{"formula": "FeB2P3O12", "sg": "C2, No. 5", "case": "temperature: 300", "xc": "Boltzmann equation in PET-OMat, on a structure that the potential relaxed and DFT didn't", "off-diagonal fraction κ_OD/κ_L at 300 K (phonon Boltzmann transport, MLFF) [%]": 10.09, "four-phonon scattering fraction for heat-carrying phonons at 300 K (BTE, MLIP) [%]": 18.2, "cutoff MFP giving half of the total lattice thermal conductivity at 300 K by the BTE with a machine-learned force field [nm]": 11.9, "lattice thermal conductivity along the a axis at 300 K from the Boltzmann transport equation with a machine learning interatomic potential [W/(m·K)]": 6.88, "lattice contribution to the thermal conductivity along b at 300 K (Boltzmann transport, ML interatomic potential) [W/(m·K)]": 2.81, "κ_L along c at 300 K (MLIP-BTE) [W/(m·K)]": 3.76}
{"formula": "Pd2BaSi2", "sg": "C2/m, No. 12", "xc": "DFT (r2SCAN)", "spectral reflectance R(λ) at 450 nm [%]": 40, "spectral reflectance R(λ) at 550 nm [%]": 45, "spectral reflectance R(λ) at 633 nm [%]": 49, "spectral reflectance R(λ) at 650 nm [%]": 49}
{"formula": "molybdenum dioxide", "sg": "I41/amd, No. 141", "xc": "r2SCAN+U", "mean atomic volume [A^3/atom]": 13, "measured": "MoO2 (P21/c): volume 10.83 Å³/atom (diffraction)"}
{"formula": "AgZnTe2", "sg": "Aem2", "xc": "DFT (r2SCAN)", "remark": "doubtful: it includes the strain energy of another functional's geometry", "ΔE relative to the I-42d configuration [meV atom⁻¹]": -1.290}